With r²SCAN, we obtain for Pt3Fe2Mo (space group P4/mmm) a shear modulus of elasticity of 120 GPa, a tensile modulus of 308 GPa, a Poisson's ratio ν of 0.28, a density ρ of 15.3 g cm⁻³, a K of 238 GPa and a Ranganathan–Ostoja-Starzewski anisotropy index of 0.60.
Experiment gives GeO2 (P42/mnm) a volume of 9.21 Å³/atom (diffraction). With MACE-MPA-0 (machine-learned potential), we obtain for α-cristobalite GeO2 (space group P41212) a volume of 16.1 A^3/atom.
With r2SCAN and r2SCAN+rVV10, we obtain for ordered ZnTe0.5Se0.5 (space group R3m) (remark: signs depend on the cell's orientation) an electronic contribution to the Pockels coefficient r33 of -3.99 pm/V, an electronic contribution to the Pockels coefficient r22 of 2.20 pm/V, an electronic contribution to the Pockels coefficient r13 of 1.41 pm/V and an electronic contribution to the Pockels coefficient r51 of 1.41 pm/V.
With r2SCAN+SOC, we obtain for TiPSe (space group Immm) a ΔHf of -1.06 eV per atom.
With r2SCAN+rVV10, we obtain for Np2LiK3Te6 (space group C2/m) a m*h,b of 5.9 mₑ, a hole band mass in a direction inclined at 8° to [100] of 6.6 mₑ and a hole mass 8° off the ab-plane normal of 18 mₑ.
With r2SCAN+rVV10 with HSE06 band edges, we obtain for a MoS2/PtSe2 heterobilayer a conduction-band offset (top layer minus the bottom layer) of -0.0315 eV.
With r²SCAN, we obtain for Sn3Au2Sr3 (space group Cmcm) a volume of 28.4 A^3/atom.
Calculations on a Cu2Sb contact to AlGaN2(0001) with r²SCAN yield an interfacial energy of 1.42 J m-2.
With r²SCAN, we obtain for FeMnScSi2 (space group I-4m2) a volume magnetization μ0M of 0.68 T and a spin polarisation at the Fermi level of 12 %.
With r2SCAN+U, we obtain for Np2AcCs3O9 (space group P-3m1) a zz component of the Ac electric-field-gradient tensor in its principal axis system of -8.42 ×10²¹ V/m² and an asymmetry parameter η of the Ac EFG tensor of 0.00.
Experiment gives CuSbS2 (chalcostibite, Pnma) a highest zone-centre phonon of 335 cm⁻¹ (film, Raman). With MACE-MPA-0 (machine-learned potential), we obtain for chalcostibite CuSbS2 (-2.4% axial strain along [010] at fixed cross-section) (remark: without LO-TO splitting) a highest-frequency Γ mode without LO–TO splitting of 309 1/cm.
With r2SCAN+rVV10, we obtain for AlGa4Sb2As3 (space group Imm2) (remark: doubtful: it includes the strain energy of another functional's geometry) a ΔHf of -0.33 eV per atom.
With r²SCAN, we obtain for ScNaSiO4 (space group Pnma) a ΔHf of -3.17 eV per atom.
Calculations on the AlY3O6 (10-11) surface (space group R-3) (top layer half a plane of Y, then O) with r²SCAN yield an average surface energy of the two slab faces of 1.38 J m-2, an ESS − EV (filled surface states) of 0.71 eV, a depth of empty surface states below the conduction band minimum of 1.33 eV and an average tensile surface stress (τ11 + τ22)/2 of 1.5 N/m.
With HSE, we obtain for Ag3CsSe2 (space group C2/m) a calculated Eg (direct) of 0.97 eV.
Calculations on Pnma Ru2Si(001) on Pnma Ru4Si3(001) with r2SCAN+rVV10 yield a work of separation per unit area of 5.49 J m-2, a minimum interfacial distance of 2.37 angstrom and a work function of the film minus that of the substrate of 0.157 eV.